Computed values

MoGaN2 (P3m1) by GGA-PBEsol (remark: without LO-TO splitting) → top zone-centre optical mode 668 cm-1
diamond-cubic germanium by OFR2 (remark: without LO-TO splitting) → top zone-centre optical mode 295 cm-1 [measured: highest zone-centre phonon 300 cm⁻¹ (at room temperature, by Raman spectroscopy, on intrinsic Ge)]
Zn2ZrN2 (P-3m1) by HSE06 hybrid DFT (remark: without LO-TO splitting) → top zone-centre optical mode 584 cm-1
SrAgAs (P-62m) by r2SCAN meta-GGA (remark: without LO-TO splitting) → top zone-centre optical mode 168 cm-1
neodymium oxysulfide (P-3m1) by r2SCAN meta-GGA (remark: without LO-TO splitting) → top zone-centre optical mode 429 cm-1
PtCu2Al (F-43m) by HSE06 hybrid DFT (remark: without LO-TO splitting) → top zone-centre optical mode 278 cm-1
AgInTe2 (I-42d), at 1.5 GPa by HSE06 hybrid DFT (remark: without LO-TO splitting) → top zone-centre optical mode 174 cm-1 [measured: AgInTe2 (I-42d) at ambient pressure: highest zone-centre phonon 168 cm⁻¹ (far-infrared reflectivity)]
VNbMoP3 (R3), -0.8% biaxial strain in the (0001) plane by SevenNet-0 (machine-learned potential) (remark: without LO-TO splitting) → top zone-centre optical mode 329 cm-1
HfTi3N2 (Imma) by r2SCAN meta-GGA (remark: without LO-TO splitting) → top zone-centre optical mode 633 cm-1
Ba2DySbO6 (Fm-3m) by r2SCAN meta-GGA (remark: without LO-TO splitting) → top zone-centre optical mode 764 cm-1
Sr4RhTaO8 (Cmmm) by r2SCAN meta-GGA (remark: without LO-TO splitting) → top zone-centre optical mode 887 cm-1
Cs3SO4H (P-43m) by SevenNet-0 (machine-learned potential) (remark: without LO-TO splitting) → top zone-centre optical mode 965 cm-1